Computed values

ZrPtSn in F-43m, +1.5% uniaxial strain along [001]
functional: WC
volume: 21 Å³/atom

cubic HoS(100)/cubic HfO2(110) interface
functional: r2SCAN+rVV10
shortest distance across: 2.09 Å
interface dipole: 0.65 eV

Rb2GaSb2 in Pnma
functional: r2SCAN+rVV10
energy above hull: 0.0 meV/atom
cohesive energy: 2.59 eV/atom
density: 4.22 g/cm³
formation energy with spin-orbit coupling: -0.538 eV/atom

Ba2LuB2O6Cl in #11
functional: r2SCAN meta-GGA
mean Bader basin volume (Ba): 24.7 Å³
mean Bader basin volume (Lu): 11.6 Å³
mean Bader basin volume (B): 1.7 Å³
mean Bader basin volume (O): 15.2 Å³
mean Bader basin volume (Cl): 32.3 Å³

ordered Sb0.5P0.5As2Ga2 in #160, at 2 GPa
functional: r2SCAN meta-GGA
volume: 23 Å³/atom

Al4Ag in #139
functional: PET-OMat-S (machine-learned potential)
energy of formation: 0.0 eV/atom

Sn2Bi2Se5 in #164
functional: r2SCAN + spin-orbit coupling
remark: The undoped crystal's own electrons and holes change the coefficient by 10 μV/K or more up to 10¹⁹ per cm³ at 300 K, up to 10²⁰ at 600 K and up to 10²⁰ at 900 K, and the second set's often at heavier doping and lower temperature too. Those values hang on the gap, and on giving electrons and holes the same relaxation time. r2SCAN usually makes a gap too narrow. HSE06 gives these bands a gap of 0.14 eV
undoped Seebeck coefficient with scattering by density of states (300 K): -53 μV/K
undoped Seebeck coefficient with scattering by density of states (600 K): -33 μV/K
undoped Seebeck coefficient with scattering by density of states (900 K): -55 μV/K

Cd2BaCs2Se4 in #12
functional: BEEF-vdW
calculated smallest direct gap: 1.416 eV

WScB2 in #13
functional: r2SCAN meta-GGA
states at Fermi level with spin-orbit coupling: 0.30 per eV per atom
cohesive energy with spin-orbit coupling: 6.56 eV/atom

rocksalt LiCl in #225
functional: r2SCAN+D4
isotropic shear modulus: 24.9 GPa
isotropic Young's modulus: 60.7 GPa
isotropic Poisson's ratio: 0.218
elastic constant C11: 63.8 GPa
elastic constant C12: 22.0 GPa
elastic constant C13: 22.0 GPa
measured: shear modulus = 20.04 GPa (rock salt, 300 K, Hill average of single-crystal constants, ultrasonic pulse), Young's modulus = 47.97 GPa (NaCl structure, polycrystal, 298 K, Voigt-Reuss-Hill average of single-crystal constants, from single-crystal elastic constants), Poisson's ratio = 0.248 (NaCl structure, polycrystal, 298 K, Voigt-Reuss-Hill average of single-crystal constants, from single-crystal elastic constants), C11 = 49.4 GPa (300 K), C12 = 22.6 GPa (300 K)

AuVTi2 in #123
functional: DFT (PBEsol)
bulk modulus: 158 GPa

beta-HgI2O6
functional: r2SCAN+rVV10 and r2SCAN
largest longitudinal e: 0.63 C/m²
largest longitudinal d: 8.2 pC/N
largest shear d: 13.9 pC/N
size of hydrostatic d: 10.4 pC/N
largest longitudinal g: 65.9 mV m/N
largest thickness coupling k2: 3.8 %

La2AgSe in Cmcm
functional: r2SCAN+rVV10
elastic constant (C44): 21.7 GPa
elastic constant (C55): 52.9 GPa
elastic constant (C66): 10.8 GPa

baddeleyite (ZrO2), Mg at the Zr position
functional: r2SCAN with HSE06 band edges
remark: further charges may be stable
transition level above valence band (0/-2): 1.26 eV
transition level below conduction band (0/-2): 3.95 eV

SnHgCu2Te2Se2 in #42
functional: r2SCAN+rVV10
permittivity at 633 nm (ε1): 8.8
permittivity at 633 nm (ε2): 6.8

FeCr5 in #65
functional: r2SCAN meta-GGA
remark: metallic, and in good metals electrons carry most of the heat
bulk over shear modulus: 1.01
longitudinal sound speed: 6.26 km/s
transverse sound speed: 4.08 km/s
mean sound speed: 4.48 km/s
Debye temperature: 574 K
minimum lattice thermal conductivity: 1.5 W/(m K)